First-principles data

| Compound | Symmetry | System | Method | Result | lab value |
|---|---|---|---|---|---|
| UNi2P2 | I4/mmm | - | DFT-PBEsol | lattice parameter a 3.709 angstrom; c-axis length 9.852 angstrom; theoretical density 10.23 g/cm3; avg. NN distance rNN 2.377 angstrom; shortest P–neighbor distance in the first coordination shell 2.252 angstrom; longest P bond length in the first coordination shell 2.370 angstrom | - |
| tetragonal Rb2CaMgSb2 | P-4m2 | +1% strain applied along the [001] axis | DFT-HSE06 | lattice parameter a 5.106 angstrom; c-axis length 8.683 angstrom; theoretical density 3.512 g/cm3; avg. NN distance rNN 3.335 angstrom; shortest Mg–neighbor distance in the first coordination shell 3.066 angstrom; longest Mg bond length in the first coordination shell 3.066 angstrom | - |
| TiMoReS6 | P3m1 | at 4 GPa | r2SCAN+rVV10 | lattice parameter a 3.212 angstrom; c-axis length 17.08 angstrom; theoretical density 5.683 g/cm3; avg. NN distance rNN 2.389 angstrom; shortest Ti–neighbor distance in the first coordination shell 2.382 angstrom; longest Ti bond length in the first coordination shell 2.403 angstrom | - |
| orthorhombic PtSi | - | - | DFT-r2SCAN | lattice parameter a 5.607 angstrom; unit-cell parameter b 3.611 angstrom; c-axis length 5.957 angstrom; theoretical density 12.29 g/cm3; avg. NN distance rNN 2.416 angstrom; mean bond length at the Pt site for 10-fold coordination 2.679 angstrom | a = 5.595, b = 3.603, c = 5.932 Å (diffraction, on the paper's own axes), density 12.394 g/cm³ (MnP type, X-ray density) |
| monoclinic ordered Sn0.4375Si0.0625Ge0.5 | Cm | - | DFT-r2SCAN | lattice parameter a 7.413 angstrom; unit-cell parameter b 4.280 angstrom; c-axis length 28.33 angstrom | - |
| monoclinic CaNi4Ga8 | C2/m | Ni-site Pt (Pt_{Ni}), 1 out of 8 | DFT-r2SCAN | lattice parameter a 9.959 angstrom; unit-cell parameter b 8.554 angstrom; c-axis length 5.158 angstrom; doped-site bond distance d_avg, averaged over the 10 nearest neighbours 2.639 angstrom; change in cell volume per atom 2.021 % | - |
| tetragonal MgNbPt2 | P4/mmm | - | DFT-r2SCAN | lattice parameter a 2.879 angstrom; c-axis length 7.638 angstrom; theoretical density 13.31 g/cm3; avg. NN distance rNN 2.779 angstrom; separation of the closest pair of atoms 2.767 angstrom | - |
| tetragonal Fe5Ga2Al | I4/mmm | non-spin-polarized | DFT-PBEsol | lattice parameter a 3.945 angstrom; c-axis length 11.41 angstrom; theoretical density 8.338 g/cm3; avg. NN distance rNN 2.420 angstrom | - |
| Sr2TeSe2 | I4/mmm | at 4 GPa | DFT-HSE06 | lattice parameter a 4.196 angstrom; c-axis length 16.04 angstrom; theoretical density 5.420 g/cm3; avg. NN distance rNN 2.887 angstrom; shortest Te–neighbor distance in the first coordination shell 2.783 angstrom; longest Te bond length in the first coordination shell 2.783 angstrom | - |
| HgTl2PbBr4 | C2/m | -2.25% biaxial strain in the (010) plane | DFT-r2SCAN | lattice parameter a 13.55 angstrom; unit-cell parameter b 4.641 angstrom; c-axis length 9.247 angstrom; theoretical density 6.974 g/cm3; avg. NN distance rNN 3.120 angstrom; shortest Tl–neighbor distance in the first coordination shell 3.210 angstrom | - |
| tetragonal Ni5Sn7 | I4mm | - | DFT-r2SCAN | lattice parameter a 8.325 angstrom; c-axis length 6.289 angstrom | - |
| monoclinic CaAl2O4 | P2_1/m | Ca-site Pb (Pb_{Ca}), 1 out of 4 | DFT-HSE06 | lattice parameter a 5.578 angstrom; unit-cell parameter b 3.780 angstrom; c-axis length 7.174 angstrom; doped-site bond distance d_avg, averaged over the 7 nearest neighbours 2.529 angstrom; change in cell volume per atom 2.797 % | - |